SrLaCrTaO6 (P21) | r2SCAN meta-GGA | mass density 6.99 g/cm3 | signed distance to the hull of all other phases (positive above) 80 meV per atom | atomization energy per atom 6.56 eV/atom
silicon (Si) (P4<sub>1</sub>2<sub>1</sub>2, #92) | r2SCAN meta-GGA | mass density 2.26 g/cm3 | signed distance to the hull of all other phases (positive above) 51 meV per atom | atomization energy per atom 4.62 eV/atom [lab value: Si (Fd-3m): cohesive energy = 4.63 eV per atom (experimental); Si (diamond, Fd-3m): density = 2.32 g/cm³ (293 K)]
half-Heusler yttrium palladium bismuthide | DFT (PBE) | volume 25.4 Å3/atom
TaNbW2 (P4/mmm) | MACE-MPA-0 (machine-learned potential) | lowest optical phonon frequency at Γ (imaginary shown as negative) 134.9 cm^-1
LuHI2 (R3m), temperature: 300, doping: 19 | a constant relaxation time in r2SCAN with spin-orbit coupling | S (n<sub>e</sub> = 10¹⁹ cm⁻³, T = 300 K, constant τ) -430 μV/K | CRTA Seebeck coefficient α at n<sub>h</sub> = 10¹⁹ cm⁻³ and T = 300 K 327 μV/K
UBe<sub>2</sub>Ge<sub>2</sub> (I4/mmm, #139) | DFT (PBE) | ΔH<sub>f</sub> -0.09 eV/atom
K2PdBr4 (P4/mmm) | DFT (PBEsol) (remark: without LO-TO splitting) | maximum zone-center phonon frequency (no LO-TO splitting) 258 cm^-1 [lab value: highest zone-centre phonon = 254 cm⁻¹ (powder, far-infrared spectrum)]
Li3Si (Fm-3m) | r2SCAN meta-GGA | volume 14.6 Å3/atom
iron(II) oxide (FeO) (I4/mmm, #139) | spin-polarised G₀W₀@HSE06 | HSE06+G0W0 offset of the lowest empty d level above the conduction band minimum 1.16 eV
P<sub>2</sub>BrCl<sub>7</sub> (P2<sub>1</sub>, #4) | r2SCAN meta-GGA | mass density 2.18 g/cm3 | signed distance to the hull of all other phases (positive above) 35 meV per atom | atomization energy per atom 2.42 eV/atom
KLu<sub>4</sub>Au<sub>5</sub> (P4/mmm, #123) | r2SCAN+rVV10 | mass density 12.64 g/cm3 | signed distance to the hull of all other phases (positive above) 63 meV per atom | atomization energy per atom 4.60 eV/atom | electronic DOS g(E<sub>F</sub>) 0.49 per eV per atom
BeCo<sub>2</sub>O<sub>4</sub> (Pnma, #62) | r2SCAN meta-GGA | mass density 5.61 g/cm3 | signed distance to the hull of all other phases (positive above) -8 meV per atom | atomization energy per atom 5.32 eV/atom
YScIn<sub>2</sub>N<sub>4</sub> (P4mm, #99) | PET-OMat-S+D3(BJ) (machine-learned potential) | ΔH<sub>f</sub> -0.92 eV/atom
cubic cesium germanium bromide | r2SCAN+rVV10 | net magnetization 0.00 Bohr magnetons per atom
TaHfWC<sub>3</sub> (I4mm, #107) | PET-OMAD-S (machine-learned potential) | lowest optical phonon frequency at Γ (imaginary shown as negative) 85.92 cm^-1
ammonium hexachloropalladate ((NH<sub>4</sub>)<sub>2</sub>PdCl<sub>6</sub>) (Fm-3m, #225) | HSE06+D3 | ΔH<sub>f</sub> -0.68 eV/atom [lab value: formation enthalpy = -244.2 kcal/mol]
Mg<sub>4</sub>V<sub>3</sub>O<sub>10</sub>(AsO<sub>4</sub>) (Cm, #8) | r2SCAN meta-GGA | static dielectric constant 19.7
Nd<sub>5</sub>Sb<sub>3</sub> (P6<sub>3</sub>/mcm, #193) | r2SCAN+rVV10, from the Fermi surface | average plasma frequency ω<sub>p</sub> 2.77 eV
monoclinic Cu<sub>2</sub>SiS<sub>3</sub> | r2SCAN meta-GGA | mass density 3.99 g/cm3 | signed distance to the hull of all other phases (positive above) 6 meV per atom | atomization energy per atom 4.10 eV/atom [lab value: density = 3.924 g/cm³ (monoclinic, from X-ray cell)]
LiV<sub>2</sub>O<sub>4</sub> spinel, element: Li | r2SCAN+U | avg. E<sub>bind</sub> of interstitial Li 2.41 eV/atom | average Li insertion potential vs. Li metal 2.41 V | volume expansion upon Li insertion 2.2 % | energy of the Li-filled structure relative to competing phases -41 meV per atom | largest strain induced by full lithium uptake 1.9 %
CdZnS<sub>2</sub> (P-4m2, #115), -1.2% equibiaxial strain in (001) | HSE06@PBE | computed band gap 2.52 eV
Cs2Ca2W3O12 (P213) | r2SCAN meta-GGA | volume 20.4 Å3/atom
lutetium oxybromide (LuOBr) (R-3m, #166) | r2SCAN meta-GGA | mass density 7.29 g/cm3 | signed distance to the hull of all other phases (positive above) -74 meV per atom | atomization energy per atom 5.96 eV/atom
dinickel silicide (Ni<sub>2</sub>Si) (I4/mmm, #139), fixed Pt<sub>2</sub>Si cell | DFT-LDA | net magnetization 0.00 Bohr magnetons per atom